Simulation summary

At the harmonic phonons (r2SCAN, with PBEsol+U's Born charges) level, orthorhombic CuMgVO$_4$(OH) (P2$_1$2$_1$2$_1$) (element: Mg) shows a r2SCAN ratio of the top to the bottom of the first phonon gap (1 if gapless) of 1.05, a r2SCAN zero-point vibrational energy of 99.2 meV/atom, a r2SCAN vibrational entropy at 298 K of 152.1 J/(mol K), a r²SCAN-calculated harmonic lattice heat capacity C$_v$ at 298 K of 153.0 J/(mol K), an average vibrational frequency of Mg (r2SCAN) of 258 cm^-1 and a r²SCAN average force constant of magnesium of 116 N/m.

According to PBEsol+DMFT, rhombohedral NiAuIn$_2$ (R3m) has an electronic specific heat coefficient C$_{el}$/T of 6.672 mJ/(mol K²).

According to DFT-r2SCAN, tetragonal BaCaSc$_2$F$_{10}$ (I4/mmm) has a constant-volume heat capacity at 50 K of 46 J/(mol K), a constant-volume heat capacity at 100 K of 134 J/(mol K), a constant-volume heat capacity at 200 K of 251 J/(mol K), a constant-volume heat capacity at 298 K of 297 J/(mol K), a constant-volume heat capacity at 600 K of 335 J/(mol K) and a constant-volume heat capacity at 1000 K of 344 J/(mol K).

According to DFT-r2SCAN, tetragonal Zr$_2$TaRh (P4/mmm) has a hull distance of 58 meV/atom, a cohesive energy (E$_{coh}$) of 6.58 eV atom⁻¹, an electronic density of states at the Fermi level N(E$_F$) of 0.76 per eV per atom, a bare Sommerfeld coefficient of 7.12 mJ/(mol K²), a density ρ of 10.23 g/cm^3 and a DFT+SOC formation energy of -0.390 eV atom⁻¹.

According to DFT-r2SCAN, tetragonal MgPd$_2$Ga$_4$ (P4$_2$/mnm) has a hull distance of 54 meV/atom, a cohesive energy (E$_{coh}$) of 3.45 eV atom⁻¹, an electronic density of states at the Fermi level N(E$_F$) of 0.31 per eV per atom, a bare Sommerfeld coefficient of 5.11 mJ/(mol K²) and a density ρ of 7.30 g/cm^3.

When BeS (F-43m) is measured, the heat capacity is 34 J/(mol K) (298 K). When BeS (cubic, F-43m) is measured, the standard entropy is 34 J/(mol K). At the DFT-r2SCAN level, tetragonal BeS (P4$_2$/mnm) shows a lowest Γ-point phonon frequency excluding acoustic modes (imaginary reported as negative) of 71.92 cm^-1, a linear CTE α$_{avg}$ (300 K) of 5.665 ppm/K, a Grüneisen parameter at 300 K of 0.751, a heat capacity C$_p$ at 300 K of 37.02 J/(mol K) and an entropy (298.15 K) of 31.62 J/(mol K).

According to DFT-r2SCAN, monoclinic BaPt$_2$GeSb (P2$_1$/m) has a hull distance of 13 meV/atom, a cohesive energy (E$_{coh}$) of 4.83 eV atom⁻¹, an electronic density of states at the Fermi level N(E$_F$) of 0.44 per eV per atom, a bare Sommerfeld coefficient of 5.20 mJ/(mol K²), a density ρ of 10.58 g/cm^3 and a DFT+SOC formation energy of -0.835 eV atom⁻¹.

According to DFT-r2SCAN, Fe8Pt (I4/mmm) has a hull distance of 11 meV/atom, a cohesive energy (E$_{coh}$) of 4.89 eV atom⁻¹, an electronic density of states at the Fermi level N(E$_F$) of 0.45 per eV per atom, a bare Sommerfeld coefficient of 9.63 mJ/(mol K²), a density ρ of 9.67 g/cm^3 and a DFT+SOC formation energy of -0.106 eV atom⁻¹.

According to PBEsol+DMFT, CFeMgNi<sub>2</sub> (P4/mmm, No. 123) (under uniaxial strain of -0.5% in the [100] direction) has an electronic specific heat coefficient C$_{el}$/T of 9.315 mJ/(mol K²).

Experiment gives PdO (P42/mmc) a standard entropy of 39.33 J/(mol K) (298 K). At the DFT-r2SCAN level, tetragonal PdO (P42/mmc) shows an entropy (298.15 K) of 40.38 J/(mol K).

In the lab, NiCr2O4 (I41/amd) shows a standard entropy of 140 J/(mol K) (polycrystal, 298.15 K, adiabatic calorimetry). At the r2SCAN+U level, NiCr2O4 (Ima2) shows a 50 K vibrational entropy of 3.5 J/(mol K), a 100 K vibrational entropy of 18.9 J/(mol K), a 200 K vibrational entropy of 63.0 J/(mol K), a 298 K vibrational entropy of 107.1 J/(mol K), a 600 K vibrational entropy of 209.3 J/(mol K) and a 1000 K vibrational entropy of 293.3 J/(mol K).

According to DFT-r2SCAN, Ti2CrCo (P4/mmm) has a hull distance of 73 meV/atom, a cohesive energy (E$_{coh}$) of 4.53 eV atom⁻¹, an electronic density of states at the Fermi level N(E$_F$) of 0.86 per eV per atom, a bare Sommerfeld coefficient of 8.08 mJ/(mol K²) and a density ρ of 6.28 g/cm^3.

At the DFT-r2SCAN level, tetragonal YFe$_4$B$_4$ (P4$_2$/n) shows a hull distance of 40 meV/atom, a cohesive energy (E$_{coh}$) of 5.63 eV atom⁻¹, an electronic density of states at the Fermi level N(E$_F$) of 0.39 per eV per atom, a bare Sommerfeld coefficient of 8.28 mJ/(mol K²) and a density ρ of 6.24 g/cm^3.

According to PBEsol+DMFT, hexagonal Sc$_3$Zr$_3$MnSb$_2$ (P$\bar{6}$2m) has an electronic specific heat coefficient C$_{el}$/T of 44.325 mJ/(mol K²).

At the r2SCAN, harmonic level, monoclinic K$_2$NaSbO$_4$ (P2/c) shows a r2SCAN ratio of the top to the bottom of the first phonon gap (1 if gapless) of 1, a r2SCAN zero-point vibrational energy of 54.9 meV/atom and a r2SCAN vibrational entropy at 298 K of 186.4 J/(mol K).

According to DFT-r2SCAN, orthorhombic Nb$_2$W (Fmmm) has a hull distance of 21 meV/atom, a cohesive energy (E$_{coh}$) of 6.96 eV atom⁻¹, an electronic density of states at the Fermi level N(E$_F$) of 0.95 per eV per atom, a bare Sommerfeld coefficient of 6.72 mJ/(mol K²), a density ρ of 11.91 g/cm^3 and a DFT+SOC formation energy of -0.011 eV atom⁻¹.

According to DFT-r2SCAN, orthorhombic Ca$_2$Pt$_2$Cu (Immm) has a hull distance of 0.0 meV/atom, a cohesive energy (E$_{coh}$) of 4.71 eV atom⁻¹, an electronic density of states at the Fermi level N(E$_F$) of 0.33 per eV per atom, a bare Sommerfeld coefficient of 3.90 mJ/(mol K²), a density ρ of 8.74 g/cm^3 and a DFT+SOC formation energy of -0.799 eV atom⁻¹.

According to PBEsol+DMFT, the (0001) face of trigonal ScPd$_2$In$_2$ (P$\bar{3}$m1) (10.9 Å thick) has an electronic specific heat coefficient C$_{el}$/T of 3.625 mJ/(mol K²).

According to DFT-r2SCAN, orthorhombic TaPt$_3$ (Pmmn) has a constant-volume heat capacity at 50 K of 41.2 J/(mol K), a constant-volume heat capacity at 100 K of 76.8 J/(mol K), a constant-volume heat capacity at 200 K of 93.2 J/(mol K), a constant-volume heat capacity at 298 K of 96.8 J/(mol K), a constant-volume heat capacity at 600 K of 99.2 J/(mol K) and a constant-volume heat capacity at 1000 K of 99.6 J/(mol K).

At the PBEsol+DMFT level, orthorhombic VMo$_2$TaS$_8$ (Pmm2) (applied [010]–[100] shear of +4.5%) shows an electronic specific heat coefficient C$_{el}$/T of 13.33 mJ/(mol K²).

At the DFT-r2SCAN level, monoclinic La$_4$NiIn (P2$_1$/m) shows a hull distance of 41 meV/atom, a cohesive energy (E$_{coh}$) of 4.13 eV atom⁻¹, an electronic density of states at the Fermi level N(E$_F$) of 0.87 per eV per atom, a bare Sommerfeld coefficient of 12.30 mJ/(mol K²) and a density ρ of 6.60 g/cm^3.

At the PBEsol+DMFT level, trigonal HfTiVTe$_6$ (P3m1) shows an electronic specific heat coefficient C$_{el}$/T of 30.087 mJ/(mol K²).

According to DFT-r2SCAN, tetragonal Zr$_4$GaGe$_7$ (I$\bar{4}$m2) has a hull distance of 0.0 meV/atom, a cohesive energy (E$_{coh}$) of 5.03 eV atom⁻¹, an electronic density of states at the Fermi level N(E$_F$) of 0.23 per eV per atom, a bare Sommerfeld coefficient of 6.6 mJ/(mol K²) and a density ρ of 7.20 g/cm^3.

At the r2SCAN+rVV10, harmonic level, triclinic Tl$_2$PdAs$_4$Se$_6$S$_2$ (P$\bar{1}$) shows a r2SCAN ratio of the top to the bottom of the first phonon gap (1 if gapless) of 1.1, a r2SCAN zero-point vibrational energy of 26.3 meV/atom and a r2SCAN vibrational entropy at 298 K of 634 J/(mol K).